Simulation summary

Crystal  Space group  Case  Functional  Volume per atom [Å^3/atom]  experiment
CoFe3O6  P-1  -  r2SCAN+U  10.1  -
tetragonal AlNaSi  P4/nmm, No. 129  at 2 GPa  r2SCAN+rVV10  19.5  AlNaSi (P4/nmm) at ambient pressure: volume = 21.03 Å³/atom (diffraction)